Calculated properties

- CsPbI2Br (Pnma, #62): r2SCAN volume per atom 46.1 Å³ per atom; vs measured: CsPbI2Br (P21/m): volume = 48.16 Å³/atom (295 K, diffraction)
- Na3AgBr3I (Cm, #8): HSE06 volume per atom 36.3 Å³ per atom
- In3S4 (Cmmm, #65): r2SCAN volume per atom 22.8 Å³ per atom; vs measured: In3S4 (Fd-3m): volume = 22.02 Å³/atom (diffraction)
- Si2CN4 (Aea2), -3% biaxial strain in the (010) plane: HSE06 volume per atom 12.6 Å³ per atom
- In2AlN2As (P3m1, #156): r2SCAN volume per atom 17.5 Å³ per atom
- CdAlSbS (Pca2_1, #29): r2SCAN volume per atom 27.1 Å³ per atom
- HfPtO4 (Cmmm, #65), started as Cmmm: rev-vdW-DF2 volume per atom 11.8 Å³ per atom
- MgMnRu2C (P4/mmm, #123): r2SCAN volume per atom 13.0 Å³ per atom
- Rb2Ra2S3 (C2/m, #12): r2SCAN volume per atom 43.6 Å³ per atom
- FePt2Mn (Pmmm): rVV10 (remark: not the ground state) volume per atom 14.8 Å³ per atom
- Ba2CdB2O6 (C2/m, #12), +3% uniaxial strain along [010]: PET-OMat-S (machine-learned potential) volume per atom 14.3 Å³ per atom
- kaliochalcite (KCu2H3S2O10): r2SCAN+U volume per atom 10.6 Å³ per atom
- CuSc5Te8 (F-43m, #216): r2SCAN+rVV10 volume per atom 30.2 Å³ per atom
- Ag2Al (Cmmm, #65): EAM (force field) (remark: doubtful: it relaxed to a cell whose proportions differ from the given one's by over 8%) volume per atom 16.8 Å³ per atom
- Pd2S3 (Pmmn, #59): r2SCAN+rVV10 volume per atom 20.7 Å³ per atom
- InAl2P2As (Imm2): PET-OMAD-S (machine-learned potential) volume per atom 22.8 Å³ per atom
- V3WCN2 (Imm2), +2.4% biaxial strain in the (010) plane: PET-OMAD-S (machine-learned potential) volume per atom 10.2 Å³ per atom
- YPt3Ge (P4mm): r2SCAN volume per atom 18.6 Å³ per atom
- CsVCl6 (F-43m): LDA+SOC volume per atom 27.4 Å³ per atom
- Zr8N7 (P4/mmm, #123), no spin: r2SCAN volume per atom 12.9 Å³ per atom
- tetragonal hafnia, +1.2% biaxial strain in the (100) plane: SCAN+rVV10 volume per atom 11.0 Å³ per atom; vs measured: unstrained HfO2 (P21/c): volume = 11.53 Å³/atom (diffraction)
- Sb4Te4I3Cl (Cm, #8): PET-OMat-S+D3(BJ) (machine-learned potential) volume per atom 34.5 Å³ per atom
- AgFeMo2O8 (C2/c, #15): r2SCAN+rVV10 volume per atom 14.2 Å³ per atom
- MgHfGa6 (P4/mmm): r2SCAN volume per atom 17.0 Å³ per atom